## rhombohedral Cs2AgI in No. 160
DFT-PBEsol results
lowest optical phonon at the zone centre (negative if imaginary): 40.08 cm⁻¹
mean electronic relative permittivity: 3.759
long-wavelength refractive index (mean over directions): 1.939

## TiNb3C4 in Pm-3m
DFT (LDA) results
lowest optical phonon at the zone centre (negative if imaginary): 222.0 cm⁻¹

## monoclinic BaMgB2O5 in No. 5, under biaxial strain of +0.5% in the (100) plane
DFT (r2SCAN) results
lowest optical phonon at the zone centre (negative if imaginary): 109.2 cm⁻¹

## β-Ga2Se3, under biaxial strain of +0.8% in the (001) plane
DFT (r2SCAN) results
lowest optical phonon at the zone centre (negative if imaginary): 55.40 cm⁻¹
mean electronic relative permittivity: 6.889
long-wavelength refractive index (mean over directions): 2.625
experiment: unstrained Ga2Se3 (F-43m): refractive index = 2.7 (Wemple-DiDomenico fit to the index from reflectance below the gap); unstrained Ga2Se3 (phase not stated): electronic permittivity = 8.9

## orthorhombic Ti6RuCu5 in No. 35
PET-MAD-S 1.6 (machine-learned potential) results
lowest optical phonon at the zone centre (negative if imaginary): 38.13 cm⁻¹

## hexagonal ZrNi7 in No. 187
EAM (force field) results
lowest optical phonon at the zone centre (negative if imaginary): 105.3 cm⁻¹

## tetragonal Ga3N2P in No. 119
DFT (r2SCAN) results
lowest optical phonon at the zone centre (negative if imaginary): 120.4 cm⁻¹

## tetragonal Sc2RuCo in No. 123
DFT-PBEsol results
lowest optical phonon at the zone centre (negative if imaginary): 148.4 cm⁻¹
resistivity from phonons at 300 K (in the basal plane): 6.324 μΩ cm
resistivity from phonons at 300 K (along c): 4.866 μΩ cm
electron-phonon coupling constant λ: 0.136
electrons' mean free path at 300 K: 21.16 nm

## orthorhombic Nb2PtAl3 in No. 65
DFT (r2SCAN) results
lowest optical phonon at the zone centre (negative if imaginary): 72.97 cm⁻¹

## monoclinic Cd2Hg2ZnSe5 in No. 8, under biaxial strain of -1.5% in the (001) plane
DFT-PBEsol results
lowest optical phonon at the zone centre (negative if imaginary): 20.64 cm⁻¹

## tetragonal In4P3Sb in No. 121
DFT-PBEsol results
lowest optical phonon at the zone centre (negative if imaginary): 53.11 cm⁻¹

## rhombohedral Cu3Ni in No. 166
EAM (force field) results
lowest optical phonon at the zone centre (negative if imaginary): -47.36 cm⁻¹